Simulation summary

Compound; Space group; System; Theory; Remark; Result; lab value
cobalt(II,III) oxide; Fd-3m; -; r2SCAN+U; -; "T_N 29 K; magnetic ordering temperature in the mean-field approximation 62 K; Weiss temperature -74 K; magnon bandwidth 16 meV; maximum magnon velocity 5.8 km/s; lowest magnon propagation speed 3.7 km/s"; Néel temperature = 30 K (spinel, bulk), Curie-Weiss temperature = -53 K (spinel, fit with temperature-independent susceptibility term)
VPoS2; C2/m; -; r2SCAN+rVV10; -; total DOS at the Fermi energy calculated with SOC 0.35 per eV per atom; -
Al2AsSb; P3m1; -; PBEsol; doubtful: the gap is so narrow that the bands may be inverted; hole effective mass (harmonic mean over directions) 0.222 m₀; -
HP3-silicon disulfide; -; -0.8% (001) biaxial strain; GW (G0W0 from r2SCAN); -; calculated band gap 4.65 eV; -
BaAgI2Br; C2; -; r2SCAN+D3(BJ); -; "minimum optical phonon frequency ω_min at the Γ point (imaginary modes negative) 11.66 cm^-1; average ε_∞ 3.928; long-wavelength refractive index n_∞ averaged over polarisation directions 1.982"; -
ordered W0.25Mo0.75; Fm-3m; C_i defect; r2SCAN; sensitive to the k-mesh; binding energy E_b of one inserted C atom -1.61 eV; -
Sr2Ni2Cu; R-3m; -; r2SCAN+rVV10; -; "unscreened Drude ħω_p 3.63 eV; unscreened plasma energy (minimum over polarisation directions) 2.86 eV; lowest volume plasmon energy E_p 6.41 eV; negative of the ratio of the real to the imaginary part of the permittivity at 633 nm 0.42; opaque-surface solar absorptance α_sol 42 %; visible transmittance T_vis at a film thickness of 10 nm 48 %"; -
YRh2Sn; P63/mmc; -; r2SCAN; -; "Y 4d contribution to N(E_F) in states per eV per Y atom 0.64; Rh 4d contribution to N(E_F) in states per eV per Rh atom 0.48; Sn 5s contribution to N(E_F) in states per eV per Sn atom 0.031; Sn 5p contribution to N(E_F) in states per eV per Sn atom 0.51"; -
CdHg2ZnS4(100); I-42m; slab thickness = 14.3 Å; SevenNet-0 (machine-learned potential); -; γ_surf 0.57 J m-2; -
RbKNa2S2; P4mm; at 300 K; r2SCAN+rVV10; -; "phonon frequency below which 50% of the heat is carried 46 cm^-1; phonon frequency below which 90% of the heat is carried 167 cm^-1"; -
Cs3CeU2Te6; C2/m; -; r2SCAN+rVV10; -; "magnetic moment at the Ce site 1.08 Bohr magnetons; magnetic moment at the U site 2.82 Bohr magnetons"; -
pyrochlore ytterbium ruthenate; -; -; r2SCAN; -; "maximum integrated spin magnetization within an atomic sphere 1.23 Bohr magnetons; average spin splitting in the highest 1 eV of occupied states 0.052 eV; average spin splitting within 1 eV above the conduction band minimum 0.051 eV; largest transport spin polarization 25 %"; ordered moment = 2.03 μB (for Yb, at 1.4 K, by neutron diffraction, on a powder)
SrAg2Sb2; P4/nmm; -; HSE06; -; calculated band gap 0.00 eV; -
Ba2SnBiAs; P2_1/m; -; r2SCAN+rVV10; -; "Im ε_inter at ħω = 0.5 eV 2.9; Im ε_inter at ħω = 0.75 eV 4.8; Im ε_inter at ħω = 1 eV 4.3; Im ε_inter at ħω = 1.25 eV 6.0; Im ε_inter at ħω = 1.5 eV 6.2; Im ε_inter at ħω = 2 eV 9.8"; -
EuZnIn12Se7S7; P3; -; r2SCAN+rVV10; -; formation energy from the elements -0.63 eV/atom; -
CaGe; Cmcm; -; PBEsol; -; average volume per atom 24.0 Å^3/atom; -
Zn3CoO4; Pmn2_1; -; r2SCAN+U; -; energy separation to the next valence band of the same spin 0.00 eV; -
TiSi2O6; C2/c; Al on Ti's site; r2SCAN with HSE06 band edges; -; "ZPL energy for electron capture by the 0 charge state 3.80 eV; relaxation energy E_rel (electron capture, initial charge 0) 1.32 eV; ⟨ħω⟩ (e⁻ capture, initial q = 0) 84 meV; Huang–Rhys factor (lower bound) for electron capture in the 0 charge state 15.8; classical electron capture barrier for charge state 0 1.16 eV; emission maximum assuming radiative electron capture by a center of charge 0 2.47 eV"; -
SrLa2Ag2Al7; R-3m; -; r2SCAN; -; "n(Al 3p) per atom summed over filled states 2.3; DOS-weighted average of E − E_F over occupied Al 3p states -2.79 eV"; -
SrY2Ga2; P4/mbm; -; r2SCAN; -; maximum integrated spin magnetization within an atomic sphere 0.15 Bohr magnetons; -
RbCdSnCl5; C2/c; -; r2SCAN+rVV10; -; "n(Rb 4p) per atom summed over filled states 6.0; rubidium 4p band centre (filled states only, valence band top at zero) -10.04 eV; n(Cd 4d) per atom summed over filled states 10; cadmium 4d band centre (filled states only, valence band top at zero) -8.17 eV; n(Sn 5s) per atom summed over filled states 2.0; tin 5s band centre (filled states only, valence band top at zero) -4.66 eV"; -
In0.125Al0.875As0.125P0.875–InxAl1−xP (x = 0.5) heterointerface on GaAs(001); -; -; HSE06 + SOC; -; "E_c(In0.5Al0.5P) - E_c(In0.125Al0.875As0.125P0.875) 0.292 eV; E_v(In0.125Al0.875As0.125P0.875) - E_v(In0.5Al0.5P) -0.026 eV; calculated bandgap of In0.125Al0.875As0.125P0.875 1.933 eV; calculated bandgap of In0.5Al0.5P 2.199 eV"; -
Ti3SbTe3; P63/m; -; r2SCAN+rVV10; -; "Ti 3d contribution to N(E_F) in states per eV per Ti atom 0.79; Sb 5s contribution to N(E_F) in states per eV per Sb atom 0.002; Sb 5p contribution to N(E_F) in states per eV per Sb atom 0.068; Te 5s contribution to N(E_F) in states per eV per Te atom 0.004; Te 5p contribution to N(E_F) in states per eV per Te atom 0.071"; -
Ge on the shared Ga/In sublattice at the interface of TiN(001) with In0.5Ga0.5As(001); -; 1.44 × 10¹⁴ atoms per square centimeter; r2SCAN; "an idealized interface; this method failed its lab check on Si and Ge"; segregation energy E_seg from the In0.5Ga0.5As interior -0.41 eV; -
aluminum thiophosphate; P-42c; Mg_Al defect; DD-RSH-CAM; -; "(+1/0) CTL above the VBM 0.91 eV; (+1/0) CTL below the CBM 3.84 eV; (0/-1) CTL above the VBM 1.19 eV; (0/-1) CTL below the CBM 3.55 eV"; -
Sr2PtZn7; P-4m2; -; r2SCAN; -; "400–700 nm absorption cross section per volume of a sphere in water in the small-particle limit 26 μm²/μm³; 700–1350 nm absorption cross section per volume of a sphere in water in the small-particle limit 3.2 μm²/μm³"; -
silica; Cmc2_1; holes; r2SCAN + SOC; The holes are so heavy that they may hop rather than move in bands, which the calculation assumes; "Seebeck coefficient S at T = 900 K and doping concentration 1e+18 cm⁻³ 811 μV K⁻¹; Seebeck coefficient S at T = 900 K and doping concentration 1e+19 cm⁻³ 612 μV K⁻¹; Seebeck coefficient S at T = 900 K and doping concentration 1e+20 cm⁻³ 414 μV K⁻¹; Seebeck coefficient S at T = 900 K and doping concentration 1e+21 cm⁻³ 217 μV K⁻¹"; -
Sc3TlC; Pm-3m; -; r2SCAN; -; "plasma energy ħω_p 0.53 eV; root mean square (RMS) electron velocity on the Fermi surface 2.07 ×10⁵ m/s; product of resistivity and mean free path 384 ×10⁻¹⁶ Ω m²"; -
AgCrTe2; R3m; at 300 K; r2SCAN+rVV10; -; "lattice thermal conductivity along the a axis 1.5 W m-1 K-1; lattice thermal conductivity along [010] 1.5 W m-1 K-1; LTC along the c-axis 1.0 W m-1 K-1"; -
Sr2Au3Ga4Bi; P-4m2; -; r2SCAN; -; "spectral width of the hyperbolic regime 0.00 eV; average interband ε₂ between 800 and 2500 nm 47"; -
ErMoO4F; P2_1/c; Vac_F defect; r2SCAN with HSE06 band edges; further charges may be stable; "zero-phonon transition energy for hole capture by the q = 0 defect 4.05 eV; Franck-Condon shift d_FC for capture of a hole by a center of charge 0 1.18 eV; mean phonon energy of the q → q + 1 hole-capture transition with q = 0 79 meV; lower bound on the Huang–Rhys factor S for hole capture in charge state 0 15.0; classical barrier for nonradiative hole capture in charge state 0 1.74 eV; vertical emission energy for radiative hole capture by the 0 state 2.87 eV"; -
Ag2In2SSe3; C2; -; RS-DDH; -; "calculated largest gap near E_F 1.014 eV; calculated gap between the highest occupied and lowest unoccupied levels 1.014 eV"; -